DFT results

Within r2SCAN, LiVOF₄ (space group P2₁/c) is found to have a formation energy per atom of -3.00 eV atom⁻¹.
Within rev-vdW-DF2, SiS2 (space group Pa-3) is found to have a formation energy per atom of -0.31 eV atom⁻¹. In experiments on SiS2 (Ibam), the formation enthalpy is -250 kJ/mol (298 K, thermochemical tables).